Calculated properties

According to r2SCAN+U, Sr2La2CuMnO8 (P4/mmm) has a NN Cu–O separation of 1.93 Å, a NN Mn–O separation of 1.93 Å, a NN La–O separation of 2.35 Å and a NN Sr–O separation of 2.43 Å.

Experimentally, ZrGeO4 (I41/a) has a highest zone-centre phonon of 802 cm⁻¹ (powder, Raman spectroscopy). At the DFT (LDA) level, zirconium orthogermanate (Cmmm) (remark: without LO-TO splitting) shows a top zone-centre optical mode of 801 1/cm.

According to MACE-MPA-0 (machine-learned potential), Ba₂RuAlO₆ (Fm-3m) (remark: not the ground state) has a lowest ω_opt(Γ) (< 0 if imaginary) of 126.3 1/cm.

At the MACE-MPA-0 (machine-learned potential) level, BaFeAsO₆ (P312) (on the lattice of BaRuAsO6) shows a lowest ω_opt(Γ) (< 0 if imaginary) of 80.39 1/cm.

According to r2SCAN+rVV10, a self-localized electron in ordered Hg₀.₂₅Cd₀.₇₅Se (Pmn2₁) (remark: no self-trapped carrier was found) has an E_trap of 0.00 eV.

At the DFT-r2SCAN level, Fe5SiB2 (I4/mcm) shows a pressure coefficient dω/dp of the highest optical phonon of 2.4 cm-1/GPa, a mode Grüneisen parameter of the highest-frequency phonon of 0.77, a min. Grüneisen γ (modes ≥ 50 cm-1) of 0.77 and a bulk modulus of 205 GPa.

At the r2SCAN+rVV10 level, Zn3Sb2 (C2/m) shows an average on-site force constant of Zn of 79 N/m and an average on-site force constant of Sb of 126 N/m.

According to DFT-r2SCAN, La₂Ni₅C₃ (P4/mbm) has a DOS at the Fermi level of 0.23 per eV per atom.

According to DFT-HSE06, a Sn monovacancy in Cu₂BeSnSe₄ (I-4) has a trap level Et − Ev (+2/+1) of 0.24 eV, a trap depth Ec − Et (+2/+1) of 0.95 eV, a trap level Et − Ev (−1/−2) of 0.77 eV and a trap depth Ec − Et (−1/−2) of 0.42 eV.

At the DFT-r2SCAN level, Cu₅CdV₂O₁₂ (Pn-3) shows a mass per unit volume of 6.26 g/cc, a ΔE vs. competing phases of 99 meV/atom, a cohesive energy per atom of 4.53 eV atom⁻¹ and a Fermi-level density of states of 0.24 per eV per atom.

At the DFT-r2SCAN level, Mg₆MoTe₃₅O₇₈ (P1) (remark: the magnetic order is undecided) shows a magnetic moment of 0.0 μB per atom.

According to DFT-r2SCAN, BiCmS₃ (Pnma) has a convex hull distance ΔE_hull of 8 meV/atom, a cohesive energy per atom of 4.32 eV atom⁻¹, a mass per unit volume of 7.54 g/cc, a total magnetization of 0.00 μB per formula unit and a SOC-corrected formation energy of -1.263 eV atom⁻¹.